Simulation summary

Crystal, Space group, System, Method, Remark, Result, experiment
NiSnCl6, P-31c, -, r2SCAN+U+rVV10, -, antiferromagnetic transition temperature 3.2 K; mean-field transition temperature T_MF 4.0 K; paramagnetic Curie temperature θ_p -3.0 K; spin-wave bandwidth 1.1 meV, -
ScInAlN3, P3m1, -, r²SCAN, -, lowest zone-center optical phonon frequency (negative if imaginary) 136.2 cm⁻¹; average lattice thermal conductivity at 300 K 9.061 W/m·K; phonon thermal conductivity perpendicular to the c-axis at 300 K 9.424 W/m·K; lattice contribution to the c-axis thermal conductivity at 300 K 8.333 W/m·K; directionally averaged lattice thermal conductivity at 300 K without isotope scattering 9.066 W/m·K, -
ZnInAsTe, R3m, point defect Al_Zn, r2SCAN+rVV10 with HSE06 band edges, -, (+1/0) donor level above the valence band 1.01 eV; (+1/0) donor level below the conduction band 0.01 eV, -
GaAl3N4, Cm, point defect N_i, r2SCAN with HSE06 band edges, -, unpaired electron count at charge +3 0.00; unpaired electron count at charge +2 1; unpaired electron count at charge +1 2; unpaired electron count at charge 0 1; unpaired electron count at charge -1 0.00, -
zinc-blende ZnS, -, "point defect H_S, at the defect's most favorable μ limit", r2SCAN with HSE06 band edges, -, defect formation enthalpy with the Fermi energy at midgap 2.07 eV, -
YSnF7, P2_1/c, -, r²SCAN, -, cell volume per atom 14.5 Å^3/atom, "YSnF7 (P21): volume 14.43 Å³/atom (293 K, diffraction)"
BaSbO2Cl, Cmcm, "(130) surface plane, terminated by Cl over SbO2", r²SCAN, -, "shift of the outer Cl atoms toward the vacuum, relative to the slab midplane -0.03 angstrom", -
CrCo4Ga3, P4/mmm, under 4 GPa, TASK, -, N(E) within ~0.2 eV of E_F 0.499 states/eV per atom; spin polarisation of the electronic states near the Fermi level 54.40 %; maximum site-projected spin moment 2.138 Bohr magnetons, -
SrMg3GeN4, I4_1/a, -, r²SCAN, -, bulk/shear modulus ratio 1.66; longitudinal sound velocity 7.31 km s⁻¹; transverse speed of sound 4.22 km s⁻¹; mean sound velocity v_m 4.69 km s⁻¹; characteristic Debye temperature Θ 593 K; theoretical minimum κ_L 1.6 W/m·K, -
CoS2, Pnma, -, r²SCAN, -, ΔE_f -0.43 eV/atom, CoS2 (Pa-3): formation enthalpy -153.13 kJ/mol (298 K)
MgCdHg2Te4, P-42m, -, r²SCAN, -, calculated width of the largest electronic gap close to E_F 0.682 eV; calculated gap between the highest occupied and lowest unoccupied levels 0.682 eV, -
Mo3Ir2Ni, P-6m2, -, GGA-PBEsol, -, cell volume per atom 14.1 Å^3/atom, -
NiPdF6, R-3, -, r2SCAN+U, -, rms vibrational amplitude of nickel in the c direction at 298 K 0.075 angstrom; r.m.s. amplitude of thermal vibration of Ni transverse to the c-axis at T = 298 K 0.079 angstrom; rms vibrational amplitude of palladium in the c direction at 298 K 0.066 angstrom; r.m.s. amplitude of thermal vibration of Pd transverse to the c-axis at T = 298 K 0.071 angstrom; rms vibrational amplitude of fluorine in the c direction at 298 K 0.106 angstrom; r.m.s. amplitude of thermal vibration of F transverse to the c-axis at T = 298 K 0.099 angstrom, -
Na2LiGaF6, P2_1/c, -, r²SCAN, -, formation energy relative to the convex hull 0.0 meV atom⁻¹; cohesive energy 4.24 eV/atom; ρ 3.63 g/cm3, -
Ga2O3, Ia-3, under 1.5 GPa, HSE, -, calculated band gap 4.39 eV, "Ga2O3 (monoclinic, C2/m) at ambient pressure: band gap 4.9 eV"
Sc3RuCoGa4, P-6, -, SevenNet-l3i5 (machine-learned potential), -, incompressibility 114 GPa, -
P-4m2 InGaP2(112) [zincblende (110)] on P21/c XeF4(10-2), -, -, r2SCAN+rVV10, -, interfacial work of separation 2.42 J m⁻²; minimum interfacial distance 1.59 angstrom; interface dipole -3.04 eV, -
BaPtSi4, C2/m, -, r²SCAN, -, plasma energy ħω_p 2.56 eV; Fermi velocity v_F (rms) 5.44 ×10⁵ m/s; ρ_0 × λ 43.7 ×10⁻¹⁶ Ω m²; minimum plasma frequency 1.84 eV; ħω_p (max) 2.89 eV; ρλ along the most favorable axis 35.1 ×10⁻¹⁶ Ω m², -
C20H14F2O3, P-1, -, HSE, -, calculated smallest valence-to-conduction band separation at the same k-point 3.96 eV; bandgap calculated with spin–orbit coupling (SOC) 3.95 eV, -
RuPt, Pmmn, -, HSE, -, cell volume per atom 14.1 Å^3/atom, -
HfTi2NbC4, P2/m, -, r²SCAN, -, imaginary part of the interband dielectric function at 0.5 eV 11; imaginary part of the interband dielectric function at 0.75 eV 7.5; imaginary part of the interband dielectric function at 1 eV 7.3; imaginary part of the interband dielectric function at 1.25 eV 7.6; imaginary part of the interband dielectric function at 1.5 eV 7.9; imaginary part of the interband dielectric function at 2 eV 13, -
BaMg2FeH8, P-3m1, -, HSE, -, calculated width of the largest electronic gap close to E_F 3.515 eV; calculated gap between the highest occupied and lowest unoccupied levels 3.515 eV, -
LaTeCl, P4/nmm, -, r2SCAN+SOC, "The undoped crystal's own electrons and holes change the coefficient by 10 μV/K or more up to 10¹⁹ per cm³ at 900 K, and the second set's often at heavier doping and lower temperature too. Those values hang on the gap, and on giving electrons and holes the same relaxation time. r2SCAN usually makes a gap too narrow. HSE06 gives these bands a gap of 0.89 eV", ratio of a-axis electrical conductivity to relaxation time at 600 K without doping 0.0053 ×10¹⁸ per Ω m s; ratio of a-axis electrical conductivity to relaxation time at 900 K without doping 0.096 ×10¹⁸ per Ω m s; intrinsic σ/τ along c at 600 K 0.0029 ×10¹⁸ per Ω m s; intrinsic σ/τ along c at 900 K 0.048 ×10¹⁸ per Ω m s, -
Sb2Te2S, R-3m, point defect Ni_Sb, r2SCAN+rVV10 with HSE06 band edges, further charges may be stable, unpaired electron count at charge -1 2, -
CaMg4, Immm, -, r²SCAN, -, calcium 3d density of states at the Fermi energy per eV per calcium atom 0.89, -
BaSrMo2O8, Pm, -, GGA-PBEsol, doubtful, conduction-band effective mass 5.21 m_0, -
Bi4CoS7, C2/m, -, r²SCAN, -, formation energy relative to the convex hull 47 meV atom⁻¹; cohesive energy 3.27 eV/atom; ρ 6.37 g/cm3; ΔE_f with SOC -0.288 eV/atom, -
AgSb2S4, C2/c, -, r²SCAN, -, zz component of the Ag electric-field-gradient tensor in its principal axis system -1.12 ×10²¹ V/m²; asymmetry parameter of the electric field gradient at Ag 0.66, -
Hf5Ir3, P63/mcm, -, r²SCAN, -, Hf–Hf nearest-neighbor distance 2.75 angstrom; shortest Hf–Ir bond length 2.77 angstrom, -
Ba2MnP2, Ibam, -, r2SCAN+rVV10, -, bulk/shear modulus ratio 2.16; longitudinal sound velocity 4.00 km s⁻¹; transverse speed of sound 2.14 km s⁻¹; mean sound velocity v_m 2.39 km s⁻¹; characteristic Debye temperature Θ 234 K; theoretical minimum κ_L 0.50 W/m·K, -
VOCl, Pmmn, -, r2SCAN+U+rVV10, -, bulk/shear modulus ratio 1.52; longitudinal sound velocity 4.92 km s⁻¹; transverse speed of sound 2.91 km s⁻¹; mean sound velocity v_m 3.22 km s⁻¹; characteristic Debye temperature Θ 378 K; theoretical minimum κ_L 0.93 W/m·K, -
Zr2TiBe3Si3, P-62m, -, r²SCAN, -, incompressibility 141 GPa, -